## rhombohedral InSe(0001) on top of Nd2O2Te(101)
r2SCAN+rVV10 results
interface separation energy: 0.381 J/m^2
closest atomic contact across the interface: 3.25 Å
interface dipole barrier: 0.835 eV

## MgRuCuZn (Pmmm)
r2SCAN meta-GGA results
electric field gradient (EFG) Vzz at magnesium nuclei: 1.93 ×10²¹ V/m²
Mg-site field-gradient asymmetry parameter: 0.07
magnitude of e²qQ/h at the Mg site: 9.29 MHz
maximum magnesium nuclear quadrupole resonance (NQR) frequency: 2.78 MHz
electric field gradient (EFG) Vzz at ruthenium nuclei: 1.53 ×10²¹ V/m²
Ru-site field-gradient asymmetry parameter: 0.85

## O8V2W (Cm, monoclinic), substitutional silicon on the vanadium site, 2a (0.38, 0, 0.21)
r2SCAN with HSE06 band edges results
remark: further charges may be stable
zero-phonon line (ZPL) for hole capture at q = -1: 1.57 eV
ΔEb (classical, nonradiative hole capture, q = -1): 0.12 eV

## delafossite silver aluminate (R-3m, rhombohedral)
GW (G0W0 from r2SCAN) results
calculated bandgap energy: 2.95 eV
experiment: band gap = 3.2 eV (3-layer polytype, powder, diffuse reflectance)

## Hf2ZrFeCu2Al3 (Amm2)
r2SCAN meta-GGA results
mean atomic volume: 16.1 Å³ per atom

## ordered PbZr0.5Ti0.5O3 (R3m, rhombohedral)
r2SCAN meta-GGA results
average volume of lead atoms by Bader partitioning: 20.3 Å3
average volume of zirconium atoms by Bader partitioning: 10.0 Å3
average volume of titanium atoms by Bader partitioning: 7.0 Å3
average volume of oxygen atoms by Bader partitioning: 13.0 Å3

## a-Ge14Se63Si23
r2SCAN with HSE06's shift results
remark: a learned potential made the glass; this method failed a lab check: Tauc gap, between like materials
calculated E_Tauc: 2.193 eV

## CdSb2 (I4122), at 600 K
r2SCAN+rVV10 results
cubic force at classical thermal amplitudes (% of harmonic): 28
four-phonon scattering as a percentage of all scattering of heat-carrying phonons: 24
off-diagonal contribution to lattice thermal conductivity in percent: 15

## LaP5 (P21/m), electrons
HSE06 with spin–orbit coupling results
thermoelectric power at 900 K and a carrier density of 1e+18 cm⁻³: -132 μV K⁻¹
thermoelectric power at 900 K and a carrier density of 1e+19 cm⁻³: -372 μV K⁻¹
thermoelectric power at 900 K and a carrier density of 1e+20 cm⁻³: -244 μV K⁻¹
thermoelectric power at 900 K and a carrier density of 1e+21 cm⁻³: -85 μV K⁻¹

## ordered FrI0.25Cl0.75 (Cmmm, orthorhombic)
r2SCAN+rVV10 results
convex hull distance ΔE_hull: 68 meV/atom
calculated density: 4.87 g cm⁻³
E_form (SOC): -2.066 eV atom⁻¹

## Pb4SeS3 (R-3m)
HSE06 hybrid DFT results
calculated bandgap energy: 0.78 eV

## Al2GeMgN4 (Pmn21, orthorhombic)
r2SCAN meta-GGA results
maximum thickness-extensional electromechanical coupling k_t²: 5.8 %
maximum longitudinal piezoelectric strain coefficient: 5.1 pC/N
piezoelectric coefficient e33 along the direction of its maximum: 1.31 C/m²
max. clamped-film piezoelectric constant e31,f: 1.01 C/m²
g33,max: 56.4 mV m/N
max. harvester FoM e31,f²/ε: 11.9 GPa